{"formula": "Cs2HgSnCl6", "sg": "Fm-3m", "xc": "r2SCAN+rVV10", "highest Cl NQR frequency [MHz]": 13.0}
{"formula": "platinum disulphide", "sg": "R-3m", "case": "holes in the valence band", "xc": "r2SCAN+SOC", "remark": "The undoped crystal's own electrons and holes change the coefficient by 10 μV/K or more up to 10¹⁸ per cm³ at 900 K, and the second set's often at heavier doping and lower temperature too. Those values hang on the gap, and on giving electrons and holes the same relaxation time. r2SCAN usually makes a gap too narrow. HSE06 gives these bands a gap of 2.11 eV", "Seebeck coefficient (1e+18 cm⁻³ doping, 600 K) [uV/K]": 821, "Seebeck coefficient (1e+19 cm⁻³ doping, 600 K) [uV/K]": 623, "Seebeck coefficient (1e+20 cm⁻³ doping, 600 K) [uV/K]": 424, "Seebeck coefficient (1e+21 cm⁻³ doping, 600 K) [uV/K]": 224}
{"formula": "In3AsSe3(010) surface", "sg": "Cm", "xc": "r2SCAN+rVV10", "VBM depth below vacuum [eV]": 5.48}
{"formula": "HfAsO4F", "sg": "C2/m", "case": "Se_O (site 1 of 3), 1 out of 16", "xc": "DFT-PBEsol", "calculated largest spacing between adjacent energy levels near the Fermi level [eV]": 2.733, "calculated energy of the lowest unoccupied state relative to the highest occupied state [eV]": 2.733}
{"formula": "C8H15F3N4O4", "sg": "P21", "xc": "r2SCAN+rVV10", "mean Bader charge on carbon atoms [e]": 1.00, "mean Bader charge on hydrogen atoms [e]": 0.29, "mean Bader charge on oxygen atoms [e]": -1.28, "mean Bader charge on nitrogen atoms [e]": -1.29, "mean Bader charge on fluorine atoms [e]": -0.68}
{"formula": "Cs2NaZnF6", "sg": "Fm-3m", "case": "external pressure of 4 GPa", "xc": "DFT-r2SCAN", "a-axis lattice constant [angstrom]": 8.481, "crystallographic density D_x [g/cm³]": 5.097, "mean distance to the closest neighbouring atom [angstrom]": 2.194, "distance from cesium to the closest atom in its first coordination shell [angstrom]": 3.004, "first-shell Cs bond distance (max.) [angstrom]": 3.004, "volume change [%]": -7.349}
{"formula": "TeSeO4", "sg": "Pmc21", "xc": "SCAN+rVV10", "atomic volume [Å³ per atom]": 14.3, "expt.": "TeSeO4 (P1): volume 15.14 Å³/atom (diffraction)"}
{"formula": "HfZrGa2", "sg": "I41md", "xc": "DFT-r2SCAN", "volume-specific absorption cross-section σ_abs/V of a small sphere in H₂O (400–700 nm) [μm²/μm³]": 17, "volume-specific absorption cross-section σ_abs/V of a small sphere in H₂O (700–1350 nm) [μm²/μm³]": 5.8}
{"formula": "La2MgCoAl", "sg": "P4/mmm", "xc": "DFT-r2SCAN", "R(450 nm) [%]": 55, "R(550 nm) [%]": 57, "R(633 nm) [%]": 58, "R(650 nm) [%]": 60}
{"formula": "CoMnTeO6", "sg": "P42nm", "case": "T/K = 600", "xc": "r2SCAN+U", "frequency below which phonons contribute 50% of κ_L in 100 nm grains [cm-1]": 109, "frequency below which phonons contribute 90% of κ_L in 100 nm grains [cm-1]": 242}
{"formula": "Ti3Rh2Zn3", "sg": "P-62m", "xc": "DFT-r2SCAN", "real part of the dielectric constant at a wavelength of 633 nm": -3.2, "imaginary part of the dielectric constant at a wavelength of 633 nm": 28}
{"formula": "Cr3B4", "sg": "Immm", "case": "Cr 2p core level, reference: chromium, in space group 229", "xc": "DFT-r2SCAN", "core-level binding energy referenced to the Fermi level [eV]": 573.75, "core-level shift [eV]": -0.51, "initial-state term of the binding energy shift ΔE_B [eV]": -0.34, "final-state contribution to the core-level shift [eV]": -0.18}
{"formula": "C7H18N2O6", "sg": "P21", "xc": "r2SCAN+rVV10", "second-order elastic constant C44 [GPa]": 10.1, "second-order elastic constant C55 [GPa]": 3.6, "second-order elastic constant C66 [GPa]": 4.8, "second-order elastic constant C15 [GPa]": 4.3, "second-order elastic constant C25 [GPa]": -0.8, "second-order elastic constant C35 [GPa]": -0.8}
{"formula": "Sc3Pd", "sg": "Cmcm", "xc": "PET-OMat-S (machine-learned potential)", "incompressibility [GPa]": 66}
{"formula": "AgIn3As2Se2(100) surface", "sg": "P-4m2", "case": "AgInAsSe-terminated, with In2AsSe beneath", "xc": "r2SCAN+rVV10", "work function Φ [eV]": 5.06}
{"formula": "Sc6C2NS2", "sg": "C2/m", "xc": "DFT-r2SCAN", "atomic volume [Å³ per atom]": 15.7}
{"formula": "Ac3Os2O10", "sg": "C2/m", "xc": "DFT-HSE06", "calculated minimum direct band gap [eV]": 1.05}
{"formula": "Ba2VO4", "sg": "P21/c", "xc": "r2SCAN+U", "second-order elastic constant C46 [GPa]": -4.1}
{"formula": "La4Cu3Sb8", "sg": "I-42m", "xc": "r2SCAN+rVV10", "maximum ρλ over the transport axes [×10⁻¹⁶ Ω m²]": 122}
{"formula": "Ti2(PO4)2(SO4)", "sg": "Cc", "xc": "DFT-r2SCAN", "electron effective mass m_e* at 15° to [10−1] [m_0]": 7.8, "electron effective mass along [010] [m_0]": 11, "electron effective mass m_e* at 18° to [101] [m_0]": 13}
{"formula": "V2NiCu", "sg": "Pm", "xc": "DFT-r2SCAN", "ΔH_f [eV per atom]": -0.09}
{"formula": "Li4PbO4", "sg": "Cmcm", "case": "(111) surface, ending in O over 3 Li, from the bulk band edges", "xc": "DFT-r2SCAN", "surface electron affinity χ [eV]": 4.26}
{"formula": "Hf6C5N", "sg": "C2/m", "xc": "DFT-r2SCAN", "crystallographic density D_x [g/cm³]": 12.83, "formation energy with respect to competing phases [meV/atom]": -2, "cohesion energy [eV per atom]": 8.02, "N(E_F) [per eV per atom]": 0.13}
{"formula": "Ho2O2Se", "sg": "P-3m1", "case": "T/K = 300", "xc": "DFT-r2SCAN", "frequency below which phonons contribute 50% of κ_L in 100 nm grains [cm-1]": 96, "frequency below which phonons contribute 90% of κ_L in 100 nm grains [cm-1]": 154}